DFT results

r2SCAN+rVV10 predicts that amorphous Si50Ge20Se30 (remark: a learned potential made the glass; this method failed its lab check; its conductivities tend to be low) has a κ at room temperature in the Allen-Feldman model of 0.275 W/(m K) and a heat diffusivity at room temperature of 0.182 mm²/s.
HSE06 predicts that monoclinic Fe2Mn7O6 [C2/m] (remark: doubtful: the run may have ended in a false, metastable or unconverged electronic or spin state) has a mean atomic volume of 12.3 Å³/atom.
r2SCAN+rVV10 gives triclinic YPSe2S2 [P-1] a m_h* at 25° from [01−1] of 1.9 m0, a m_h* at 8° from [111] of 4.4 m0 and a m_h* at 15° from [10−1] of 5.9 m0.
Measurements on Ir2U (Fd-3m) find a Debye temperature of 227 K (polycrystal, calorimetric, T^3 term of the specific heat). PBEsol+D3(BJ) predicts that C15 Ir2U has a c44 of 135.0 GPa, a largest local spin magnetic moment μ_spin of 0.965 Bohr magnetons, a Poisson's ratio ν_H in the Hill approximation of 0.318, a speed of sound (longitudinal, polycrystalline) of 4.573 km/s, a transverse elastic wave velocity in the polycrystal of 2.361 km/s and a Debye temperature (elastic) of 308.4 K.
r2SCAN gives cubic IrMgBa2O6 [Fm-3m] a 11 component of the elastic stiffness tensor in Voigt notation of 222 GPa, a 12 component of the elastic stiffness tensor in Voigt notation of 90.0 GPa and a 44 component of the elastic stiffness tensor in Voigt notation of 91.6 GPa.
HSE12 predicts that trigonal TiTa2C3 [P-3m1] has a DOS near E_F (about ±0.4 eV) of 0.239 states/eV per atom.
As measured, NiSeO4 (NiSO4 type, Cmcm) has a density of 4.808 g/cm³ (298 K, X-ray density, X-ray powder diffraction). r2SCAN+U predicts that monoclinic NiSeO4 [C2/c] has a distance to the convex hull of 124 meV/atom and a crystal density of 4.02 g/cm³.
r2SCAN predicts that a dilute solid solution of tantalum in L21 AlFeCo2 (remark: it replaces Fe; with a chemical potential of -0.5 eV for the replaced atom) has a dissolution energy from the elemental solute of -0.52 eV.
r2SCAN predicts that orthorhombic CdSc2N [Cmcm] has a mean atomic volume of 16.5 Å³/atom.
HSE06+D3(BJ) predicts that monoclinic PtVS2Se2 [Pm] (in the unit cell of TaPtS2Se2) has a net magnetization of 0.17 Bohr magnetons per atom.
r2SCAN predicts that monoclinic Pt8Ir3Co [C2/m] (remark: doubtful) has a transverse elastic wave velocity in the polycrystal of 2.295 km/s and a Debye temperature (elastic) of 312.4 K.
r2SCAN gives L12 Pt3Pb [Pm-3m] (remark: metallic, and in good metals electrons carry most of the heat) a Pugh's ratio B/G of 4.11, a longitudinal sound velocity of 3.64 km/s, a transverse speed of sound of 1.56 km/s, a mean acoustic wave velocity of 1.76 km/s, a Θ_D of 204 K and a κ_min of 0.57 W/(m K).
PBEsol gives monoclinic Ga3LaO6 [Pc] an electron effective mass m* of 0.26 m0.
r2SCAN+rVV10 gives orthorhombic Ba3Te2S [Immm] an a-axis hole effective mass of 0.37 m0, a m_h* (∥ c) of 0.79 m0 and an effective mass of holes in the b direction of 1.2 m0.
r2SCAN predicts that SrCuCr2O8 [P-1] has an electron effective mass m_n* (density of states) of 11 m0, a conduction-band effective DOS at room temperature of 9.2e+20 per cm³, a CB1–CB2 separation within the CBM spin channel of 0.95 eV, a separation between the spin-up and spin-down conduction band minima of 0.97 eV, an effective mass (holes) of 4.8 m0 and a density of states effective mass of holes of 4.3 m0.
r2SCAN + SOC gives holes in triclinic MgBi2F12 [P-1] (remark: The holes are so heavy that they may hop rather than move in bands, which the calculation assumes) a (PF/τ)_max (300 K) of 5.8 ×10¹⁰ W/(m K² s), a (PF/τ)_max (600 K) of 6.9 ×10¹⁰ W/(m K² s) and a (PF/τ)_max (900 K) of 6.5 ×10¹⁰ W/(m K² s).